## vacancy-ordered double perovskite Cl6Cs2Sn, -0.5% biaxial strain in the (001) plane
WC results
calculated band gap E_g: 2.62 eV
lab value: unstrained Cl6Cs2Sn (Fm-3m): optical gap 4.89 eV (powder, diffuse reflectance)

## Cs2YIO6 (Fm-3m)
HSE06 results
calculated band gap E_g: 3.89 eV

## trigonal HfPS2Si (P-3m1, trigonal)
HSE06 results
calculated band gap E_g: 0.73 eV

## tetragonal AsKMn2Se (I4mm, tetragonal)
r²SCAN+rVV10 results
calculated band gap E_g: 0.87 eV

## orthorhombic Li2O3Si (Cmc2_1, orthorhombic)
r²SCANh results
calculated band gap E_g: 7.03 eV

## tetragonal Al2As2InP (I-4m2, tetragonal)
LDA results
calculated band gap E_g: 1.20 eV

## spinel Al2CdO4
HSE06@PBE results
calculated band gap E_g: 4.40 eV

## MgO, at 6 GPa
HSEsol results
calculated band gap E_g: 6.79 eV
lab value: MgO (magnesia, Fm-3m) at ambient pressure: band gap 7.8 eV

## triclinic AlRbSn2Te6 (P1, triclinic)
HSE06 results
calculated band gap E_g: 1.56 eV

## orthorhombic BaO6SnSrTi (Pmmm, orthorhombic)
r²SCAN results
calculated band gap E_g: 3.18 eV

## tetragonal AsNa3S4 (P-42_1c, tetragonal)
r²SCAN results
calculated band gap E_g: 1.95 eV

## tetragonal Ba2ISb (I4_1/amd, tetragonal)
r²SCAN+rVV10 results
calculated band gap E_g: 0.74 eV